Simulation summary

According to the Hubbard-I limit (on PBEsol, with multiplets scaled to measurement), tetragonal O₁₄SeSi₄Sm₈Te₅ (I4₁/amd) has a valency of the f-element ion within the Hubbard-I approximation of 3 and a Hubbard-I charge-transfer energy ΔCT (filled bands → f shell) of 2.2 eV.